When SnGePb4 (Cm) (-3% uniaxial strain along [010]) is calculated with r2SCAN meta-GGA, the volume is 37 Å³ per atom.

When cubic NaCaP (#216) is calculated with DFT-LDA, the volume is 24 Å³ per atom.

When D023 hafnium trialuminide is calculated with LAK, the volume is 17 Å³ per atom.

When rhombohedral ordered RuSi0.75Ge0.25 (#146) (+2.4% strain applied along the [1-100] axis) is calculated with DFT (PBEsol), the volume is 13 Å³ per atom.

We ran r2SCAN meta-GGA on orthorhombic ordered Ga0.125Al0.875As (#25) and found that its volume is 23 Å³ per atom.

We ran r2SCAN meta-GGA on monoclinic AlBr3 (aluminium tribromide) (#14) and found that its volume is 35 Å³ per atom. When it is measured, the volume is 33.86 Å³/atom (diffraction).

We ran DFT (PBEsol) on cubic ScAgCuGa (#216) and found that its volume is 16 Å³ per atom.

We ran DFT (PBEsol) on monoclinic Lu2W3O12 (lutetium tungstate) (#15) and found that its volume is 13 Å³ per atom.